Li2ZnSiS4 [I-4] / DD-RSH-CAM / calculated band gap 5.08 eV; vs lab value: Li2ZnSiS4 (orthorhombic): band gap 3.9 eV
C₁₆H₈O₉Sn₃ [#2] / r2SCAN+rVV10 / calculated band gap 2.35 eV
Ca2SiO4 [Imma] / HSE06 / calculated band gap 5.60 eV
ScAl2N3 [I-4m2], +2% uniaxial strain along [001] / WC / calculated band gap 2.30 eV
Li4RaP2 [R-3m] / HSE06 / calculated band gap 1.31 eV
Pu₂Br₄F [#166] / r2SCAN+rVV10 / calculated band gap 0.00 eV
C₈H₆BrNS₂ [#4] / HSE06 / calculated band gap 3.76 eV
yttrium triiodide [#148] / r2SCAN+rVV10 / calculated band gap 3.09 eV
RbScC2O6 [R-3] / r²SCAN / calculated band gap 4.01 eV
Ni₅Mg [#65] / HSE06 / calculated band gap 0.00 eV
TlV3O8 [P21/m] / r²SCAN / calculated band gap 1.97 eV
InPS4 [C2221] / r2SCAN+rVV10 / calculated band gap 2.34 eV; vs lab value: InPS4 (I-4): band gap 3.44 eV
SnGe5Te7 [Cmc21] / HSE06 / calculated band gap 0.00 eV
PdSi₂ [#225] / MVS / calculated band gap 0.00 eV
Pt₅Pd [#123] / HSE06 / calculated band gap 0.00 eV
COSe [#160], +1.5% equibiaxial strain in (101̄0) / HSE06+D3 / calculated band gap 5.34 eV
AlPdIrZr [#216] / HSE06 / calculated band gap 0.00 eV
AlGaSTeSe [#1], -1.5% equibiaxial strain in (100) / GGA-PBEsol / calculated band gap 1.75 eV
zinc-blende gallium mononitride [#216] / optB86b-vdW / calculated band gap 1.64 eV; vs lab value: band gap 3.23 eV (cubic, 300 K)
Sc3Pd12In [P4/mmm] / r²SCAN / calculated band gap 0.00 eV
EuHAsO₄ [#13] / HSE06 / calculated band gap 1.79 eV
UCs₂I₄Cl₂ [#12] / r2SCAN+U / calculated band gap 1.53 eV
GaIr₃Y₂ [#166] / HSE06 / calculated band gap 0.00 eV
AlGa₄InSb₆ [#156] / HSE06 / calculated band gap 0.49 eV